{"formula": "Mg3Pd2Zn9", "sg": "Immm", "xc": "r²SCAN", "color coordinate L*": 89, "a*": -1, "b*": 3, "colour coordinate C* (CIELAB)": 3}
{"formula": "monoclinic Ca₃Zr₂TaN₆", "sg": "C2/m", "xc": "r²SCAN", "ε2 at 3 eV excluding the intraband (Drude) term": 7.2, "ε2 at 5 eV excluding the intraband (Drude) term": 3.5}
{"formula": "triclinic Cs₂UCl₄F₂", "sg": "P1̄", "xc": "r²SCAN+U", "hole effective mass at 7° from the a axis [m0]": 43}
{"formula": "amorphous O-La-Hf (18.2 at.% La and 18.2 at.% Hf, balance O)", "case": "Ag interstitial (Agᵢ), site-averaged", "xc": "HSE", "remark": "this method failed its lab check; a learned potential made the glass", "Anderson effective correlation energy U for the +1 charge state [eV]": 3.32, "Anderson effective correlation energy U for the 0 charge state [eV]": -0.63}
{"formula": "tetragonal SrNb₂Sb₂O₉", "sg": "I4/mmm", "xc": "a calculation of effective masses (r²SCAN on HSE06's structure, without spin-orbit coupling)", "energy separation to the next band at the valence band maximum [eV]": 0.05}
{"formula": "hexagonal RbAlSiO₄", "sg": "P6₃", "xc": "r²SCAN shifted to the HSE06 gap", "long-wavelength refractive index": 1.54, "electronic contribution to the dielectric constant": 2.36, "n(589 nm)": 1.55, "static electronic birefringence": 0.006, "birefringence value (Δn) at λ = 589 nm": 0.006, "Abbe number Vd": 79, "expt.": "refractive index 1.526 (hexagonal, nepheline type, at 589 nm, along c)"}
{"formula": "LaPdZn4", "sg": "Pmma", "xc": "r²SCAN", "ε2 at 3 eV excluding the intraband (Drude) term": 11, "ε2 at 5 eV excluding the intraband (Drude) term": 6.0}
{"formula": "triclinic CoV₅(PO₄)₆", "sg": "P1", "xc": "r²SCAN+U", "hole effective mass mh* at 4° from [010] [m0]": 8.8}
{"formula": "amorphous Se₀.₆₅Sb₀.₂₇Sn₀.₀₈", "xc": "r²SCAN+rVV10", "remark": "a learned potential made the glass; this method failed its lab check; its conductivities tend to be low", "vibrational thermal conductivity at 600 K in the Allen–Feldman model [W m-1 K-1]": 0.174}
{"formula": "orthorhombic Rb₂AuBi", "sg": "Cmcm", "xc": "SG4", "heat of formation [eV/atom]": -0.32}
{"formula": "Nb8C3N2", "sg": "C2/m", "xc": "r²SCAN", "mean Bader atomic volume of niobium [Å3]": 14.4, "mean Bader atomic volume of carbon [Å3]": 11.1, "mean Bader atomic volume of nitrogen [Å3]": 10.2}
{"formula": "AlB2-type YB₂", "case": "T = 600 K", "xc": "r²SCAN", "median mean free path of heat-carrying phonons [nm]": 49, "median phonon group velocity (heat-carrying modes) [km/s]": 4.3, "median lifetime of the phonons responsible for heat conduction [ps]": 11}
{"formula": "Pd8Bi2Sb", "sg": "Immm", "xc": "r²SCAN", "volume-normalised absorption cross-section of a small spherical particle in water over 400–700 nm [μm²/μm³]": 19, "volume-normalised absorption cross-section of a small spherical particle in water over 700–1350 nm [μm²/μm³]": 5.2}
{"formula": "Ti6O", "sg": "P-31m", "case": "+2% uniaxial strain along [11-20]", "xc": "GGA-PBEsol", "electronic DOS in a window of about ±0.2 eV centered on the Fermi energy [states/eV per atom]": 0.779, "energy difference ΔE with respect to the unstrained lattice [meV/atom]": 2.935, "axial stress under uniaxial loading (tensile positive) [GPa]": 3.176}
{"formula": "CaTa2O6", "sg": "C2/m", "xc": "r²SCAN", "electron effective mass [m0]": 1.30}
{"formula": "Y3Ga5O12", "sg": "Ia-3d", "case": "Ga on Y's site", "xc": "HSE", "(2+/+) thermodynamic transition level above the valence band edge [eV]": 0.57, "(2+/+) thermodynamic transition level below the conduction band edge [eV]": 4.78, "(+/0) thermodynamic transition level above the valence band edge [eV]": 0.68, "donor ionization energy (+/0) [eV]": 4.67, "(0/2-) thermodynamic transition level above the valence band edge [eV]": 4.66, "(0/2-) thermodynamic transition level below the conduction band edge [eV]": 0.69}
{"formula": "H interstitial at the graded Si(111)/SiO₂ interface", "case": "1.95×10¹⁴ cm⁻²", "xc": "r²SCAN", "remark": "another sort of site lies lower; energies inside the oxide are probably several eV too high; an idealized interface; this method failed its lab check", "E(interstitial in Si interior) − E(main interface site) [eV]": 0.15, "energy difference, interfacial interstitial minus principal interface site [eV]": 0.00, "interfacial substitutional (O site) energy offset from the main interface site [eV]": -0.76, "energy of an interstitial in SiO₂ away from the interface, relative to the main interface site [eV]": 0.70, "ΔE (substituting for O in bulk SiO₂, relative to the main interface site) [eV]": 0.62}
{"formula": "tetragonal MgCdTe₂", "sg": "P4̄m2", "case": "substitutional Al on the Mg site (AlMg)", "xc": "r²SCAN+rVV10 with HSE06 band edges", "(+/0) thermodynamic transition level above the valence band edge [eV]": 2.34, "donor ionization energy (+/0) [eV]": 0.03}
{"formula": "hexagonal WS₂", "sg": "P6₃mc", "xc": "rVV10", "volume per atom [A^3/atom]": 18.5, "expt.": "WS2 (R3m): volume 17.74 Å³/atom (diffraction)"}
{"formula": "monoclinic LuRuSi₃", "sg": "P2/m", "xc": "r²SCAN", "volume per atom [A^3/atom]": 16.9}
{"formula": "monoclinic Rb₄PaNp₃O₁₂", "sg": "C2/m", "xc": "r²SCAN", "formation energy relative to the convex hull [meV/atom]": 43, "crystal binding energy relative to isolated atoms [eV/atom]": 5.87, "theoretical density [g cm⁻³]": 7.47, "SOC-corrected formation energy [eV/atom]": -3.077}
{"formula": "tetragonal Cs₂Li₂TiS₄", "sg": "P4₂/mcm", "xc": "r²SCAN+rVV10", "linear pressure coefficient of Eg [meV/GPa]": -48.1, "calculated slope of Eg versus the natural logarithm of volume [eV]": 1.13, "calculated hydrostatic deformation potential of the lowest direct gap (dE/d ln V) [eV]": 0.51, "K [GPa]": 23.5}
{"formula": "monoclinic TiTa₂C₂", "sg": "C2/c", "case": "(131) facet", "xc": "r²SCAN", "vacuum work function [eV]": 3.94}
{"formula": "CdSb2", "sg": "I4122", "xc": "r²SCAN+rVV10", "hole eff. mass (ab plane) [m0]": 0.38, "hole effective mass along the c axis [m0]": 0.23}
{"formula": "Ni₃In₂Se₂ shandite", "xc": "GGA-PBEsol", "reflectivity R(λ = 589 nm) [%]": 46.04, "n(589 nm)": 3.077, "extinction coefficient at 589 nm": 2.487, "n(193 nm)": 1.271, "extinction coefficient at 193 nm": 2.295}
{"formula": "ScCu2Zn4", "sg": "I4/mmm", "xc": "r²SCAN", "real permittivity ε′ at 633 nm": -3.8, "imaginary dielectric function ε2(633 nm)": 20}
{"formula": "Ni2AuIn2", "sg": "P3m1", "case": "Pt substituting for Au (6-fold site), 1 in 6", "xc": "HSE", "remark": "doubtful: it includes the strain energy of another functional's geometry", "substitutional energy [eV]": -0.20}
{"formula": "K2VCl6", "sg": "Immm", "xc": "r²SCAN+SOC", "spin part of the magnetisation [T]": 0.05}
{"formula": "orthorhombic LaCoSn₃", "sg": "Cmmm", "xc": "r²SCAN", "volume per atom [A^3/atom]": 24.6}
{"formula": "amorphous Ni₀.₃₆Ir₀.₂₈Al₀.₂P₀.₁₆", "xc": "r²SCAN", "remark": "a learned potential made the glass", "mass per unit volume [g cm⁻³]": 10.9}
{"formula": "orthorhombic V₃NiRh₄", "sg": "Pmma", "xc": "r²SCAN", "first-neighbor distance r(V–Rh) [Å]": 2.52, "first-neighbor distance r(Ni–Rh) [Å]": 2.58}
{"formula": "hexagonal HfMoP", "sg": "P6̄2m", "case": "(101̄0) facet, terminated by Hf over P", "xc": "r²SCAN", "vacuum work function [eV]": 3.89}